Computed values

crystal	symmetry	case	functional	remark	cell volume per atom [Å³/atom]	observed
HfTaMn2	P4/mmm	-	DFT (r2SCAN)	-	14.8	-
BaCuOSe	P4/nmm	spin-restricted	DFT (r2SCAN)	-	21.9	-
Cs6AmS4	P63mc	-	r²SCAN+rVV10	-	39.8	-
Ba2Pt6ZnP	R-3m	-	DFT (r2SCAN)	-	21.1	-
Ru2Al3	I4/mmm	under biaxial strain of -1.5% in the (110) plane	OFR2	-	13.2	-
Pt3S2	Immm	-	r²SCAN+rVV10	-	17.5	-
CrNi14Ir	Amm2	-	DFT (r2SCAN)	-	11.0	-
Sc7Co8Sn7	R3	-	DFT (r2SCAN)	-	19.0	-
inverse perovskite Ti3InN	-	-	DFT (PBEsol)	-	14.3	-
Co3In7	Im-3m	-	DFT (r2SCAN)	-	19.9	-
phosphorus	Pm	-	r²SCAN+rVV10	-	24.7	P (Cmce): volume 19.03 Å³/atom (293 K, diffraction)
Ca3MgO	Pm-3m	-	DFT (r2SCAN)	-	24.4	-
scheelite strontium tungstate	-	-	PET-OMAD-S (machine-learned potential)	-	14.4	-
Co3CrSe4	P-43m	-	DFT (r2SCAN)	-	20.9	-
KAgZrF6	P312	-	PET-MAD-S 1.6 (machine-learned potential)	-	18.4	-
anti-NiAs-type MoH	-	-	r²SCAN+SOC	-	8.7	-
Ga2VPO8	P-4	2/2 superlattice	DFT (r2SCAN)	-	16.6	-
La2CoRh2Ni	C2/m	-	HSE12s	doubtful: it relaxed to a cell whose proportions differ from the given one's by over 8%	17.7	-
Y2Pt2BiSb	Pm	-	DFT (r2SCAN)	-	24.4	-
Li4InBr5	P3m1	-	r²SCAN+rVV10	-	27.4	-
Sr2Pt2Ag	C2/c	-	DFT (r2SCAN)	-	24.0	-
Mo3Zn3N	Fd-3m	-	DFT (r2SCAN)	-	12.7	-
Bi3TeS2	P-3m1	-	r²SCAN+rVV10	-	30.1	-
Ca2LaAuF8	I4/mmm	-	DFT (r2SCAN)	-	14.8	-
Ta3Al2N	P4132	-	DFT (r2SCAN)	-	14.3	-
aluminum nitride	P42/mnm	-	DFT (r2SCAN)	-	10.8	AlN (P63mc): volume 10.43 Å³/atom (diffraction)
PbTeS4	P2/m	-	rev-vdW-DF2	-	23.6	-
Na2AgYCl6	R3	-	r²SCAN+rVV10	-	25.0	-
Si13C	I-4m2	-	DFT (r2SCAN)	-	18.5	-
Cr8PaSn8As7O48	C2	-	r²SCAN+U	-	10.6	-
PdIrNi2Ge2	P-6m2	-	hybrid DFT (HSE06)	-	13.3	-
Ti3VB4	Cm	-	SevenNet-l3i5 (machine-learned potential)	-	10.1	-